Compound; Symmetry; System; experiment; Functional; Remark; Result
orthorhombic ThNiRbS3; Cmcm, no. 63; -; -; r²SCAN+rVV10; -; energy separation to the next valence band of the same spin 0.00 eV
GaSb/AlAs0.1875Sb0.8125 on AlP0.0625Sb0.9375(001); -; -; -; HSE06 + SOC; -; "CBO (AlAs0.1875Sb0.8125 relative to GaSb) 0.326 eV; VBO (GaSb relative to AlAs0.1875Sb0.8125) 0.530 eV; theoretical band gap Eg of GaSb 0.568 eV; theoretical band gap Eg of AlAs0.1875Sb0.8125 1.424 eV"
rhombohedral Cu4NiP2; R-3m, no. 166; -; -; r²SCAN+rVV10; -; cell volume per atom 12 Å3/atom
orthorhombic InSr; Fdd2, no. 43; -; -; DFT-r2SCAN; -; cell volume per atom 34 Å3/atom
Cs2Li2SrBr6; C2/m; -; -; r²SCAN+rVV10; -; cell volume per atom 36 Å3/atom
orthorhombic Zn2Mg2S3Te; Amm2, no. 38; -; -; r²SCAN+D3(BJ); -; average electron effective mass 0.23 m_e
CuMg2InS4; I-42m; In vacancy; -; DFT-HSE06; further charges may be stable; "(+2/+1) level relative to the valence band maximum 0.21 eV; (+2/+1) level's depth below the conduction band minimum 2.19 eV; (+1/−1) level relative to the valence band maximum 0.76 eV; (+1/−1) level's depth below the conduction band minimum 1.64 eV; (−1/−2) level relative to the valence band maximum 1.44 eV; (−1/−2) level's depth below the conduction band minimum 0.97 eV"
rock-salt yttrium monotelluride; -; -; volume = 28.57 Å³/atom (diffraction); DFT-PBEsol; -; cell volume per atom 28 Å3/atom